AgBiS2 (β, matildite, R-3m, hexagonal axes, Z = 3) was studied experimentally, and its unit-cell volume equals 273.4 Å³.

ZnCu (Pm-3m, Z = 1, diffraction) was studied experimentally, and its unit-cell volume equals 25.54 Å³.

Cs2NaUCl6 (Fm-3m, 40 atoms per cell) was studied experimentally, and its unit-cell volume equals 1308 Å³.

As measured, CeNi2 (C15 Cu2Mg type, Fd-3m, 24 atoms per cell) is found to have a unit-cell volume of 373.6 Å³.

As measured, C14H20MnN2O10 (P-1, 47 atoms per cell, 295 K, diffraction) is found to have a unit-cell volume of 440.5 Å³.

FeSb2S4 (Pnma, 28 atoms per cell, diffraction) was studied experimentally, and its unit-cell volume equals 606.2 Å³.

As measured, C4H3F2O3 (P21/c, 48 atoms per cell, 95 K, diffraction) is found to have a unit-cell volume of 488.8 Å³.

NdMnO3 (Pnma, 20 atoms per cell, 323 K, diffraction) was studied experimentally, and its unit-cell volume equals 233.4 Å³.

SmN (NaCl type, Fm-3m, 8 atoms per cell) was studied experimentally, and its unit-cell volume equals 128.5 Å³.

As measured, FeCr2O4 (spinel, Fd-3m, 56 atoms per cell, polycrystal, 298 K, nominal composition, possibly slightly Fe-rich, residual Cr2O3, XRD Rietveld refinement) is found to have a unit-cell volume of 587.5 Å³.

As measured, BaSe (cubic, Fm-3m, Z = 4, 298 K) is found to have a unit-cell volume of 287.5 Å³.

SiO2 (C2221, Z = 8, diffraction) was studied experimentally, and its unit-cell volume equals 361.9 Å³.

Y3Fe5O12 (Ia-3d, 160 atoms per cell, diffraction) was studied experimentally, and its unit-cell volume equals 1896 Å³.

Ba2CrTaO6 (P63/mmc, 40 atoms per cell, 295 K, neutron powder diffraction) was studied experimentally, and its unit-cell volume equals 536.8 Å³.

Ca2Fe2O5 (Pnma, Z = 4, diffraction) was studied experimentally, and its unit-cell volume equals 446.3 Å³.

As measured, Al2W5O16 (I4/mmm, 46 atoms per cell, diffraction) is found to have a unit-cell volume of 555.5 Å³.

As measured, Al5C3N (P63mc, Z = 2, X-ray diffraction) is found to have a unit-cell volume of 202 Å³.

As measured, Au2Bi (maldonite, Fd-3m, 24 atoms per cell) is found to have a unit-cell volume of 508.2 Å³.

SnAs (rock-salt, Fm-3m, 8 atoms per cell) was studied experimentally, and its unit-cell volume equals 183.3 Å³.

As measured, Co3Ta (C36, P63/mmc, 24 atoms per cell) is found to have a unit-cell volume of 299.1 Å³.

KHF2 (I4/mcm, 16 atoms per cell, X-ray diffraction) was studied experimentally, and its unit-cell volume equals 218.5 Å³.

As measured, EuF2 (fluorite type, Fm-3m, 12 atoms per cell) is found to have a unit-cell volume of 194.7 Å³.

Ba2Nd2Ti2Cu2O11 (P4/mmm, 19 atoms per cell, diffraction) was studied experimentally, and its unit-cell volume equals 241.3 Å³.

CrN (cubic, Fm-3m, 8 atoms per cell) was studied experimentally, and its unit-cell volume equals 70.86 Å³.